Calculated properties

Ti2N in P-3m1 by DFT (r2SCAN) → formation energy -1.43 eV per atom; vs experiment: Ti2N (P42/mnm): formation enthalpy -397.4 kJ/mol (handbook value quoted as experimental)
trigonal CdTc2O6S2 in #164 by DFT (r2SCAN) → volume 20.6 Å³ per atom